First-principles data

Calculations on Tl₂Ni(CN)₄ in P2₁/c with r²SCAN yield a computed lowest direct bandgap of 2.57 eV and a computed band gap with SOC of 2.27 eV.

Calculations on Ga₂TeSe₂ in Cc with HSE06 yield a computed lowest direct bandgap of 1.33 eV.

Calculations on Rb₂CdOF₂ in Immm with r2SCAN+rVV10 yield a computed lowest direct bandgap of 2.31 eV.

Calculations on sodium cadmium iridium oxide (Na₃Cd₂IrO₆) in C2/m with HSE06 yield a computed lowest direct bandgap of 1.31 eV.

Calculations on Au₂In₂SeS₃ in C2 with HSE06 yield a computed lowest direct bandgap of 1.73 eV, a computed band gap with SOC of 1.58 eV and a computed smallest direct gap including spin–orbit coupling (SOC) of 1.71 eV.

Calculations on magnesium manganese tin oxide (Mg₂MnSnO₆) in R3 with r2SCAN+U yield a computed lowest direct bandgap of 2.43 eV and a computed band gap with SOC of 2.35 eV.

Calculations on C4H12Cu3Mo2N2O10 in P-1 with HSE06 yield a computed lowest direct bandgap of 3.52 eV.

With HSE06, we obtain for TaSbO₄ in Pc a computed lowest direct bandgap of 3.71 eV, a computed band gap with SOC of 3.47 eV and a computed smallest direct gap including spin–orbit coupling (SOC) of 3.66 eV. Experiment gives TaSbO4 (Pna21) a band gap of 3.7 eV (powder, diffuse reflectance).

With HSEsol, we obtain for barium gallium nitride (Ba₃GaN₃) in P2₁/c a computed lowest direct bandgap of 2.44 eV, a D_calc of 6.45 g/cm3 and an energy above the lowest-energy combination of other phases of 35 meV atom⁻¹.

Calculations on Mg₃BN₃ in P6₃cm with r²SCAN yield a computed lowest direct bandgap of 1.79 eV.

With HSE06, we obtain for cesium magnesium hydride (Cs₃MgH₅) in I4/mcm a computed lowest direct bandgap of 3.47 eV.

With HSE06, we obtain for K2Fe2SeS3 in P1 a computed lowest direct bandgap of 2.47 eV.

Calculations on calcium manganese nitride (Ca₃MnN₄) in Pnma with HSE06 yield a computed lowest direct bandgap of 0.88 eV.

With HSE06, we obtain for iron aluminum fluoride (FeAlF₆) in P3̄1c a computed lowest direct bandgap of 5.55 eV.

Calculations on indium selenide (In₂Se₃) in P3̄m1 with HSE06 yield a computed lowest direct bandgap of 1.16 eV and a computed band gap with SOC of 0.60 eV. When In2Se3 (phase not stated) is measured, the smallest direct gap is 1.42 eV (direct). When In2Se3 (α) is measured, the band gap is 1.2 eV.

Calculations on C6H14CuO8 in P21/c with HSE06 yield a computed lowest direct bandgap of 4.40 eV.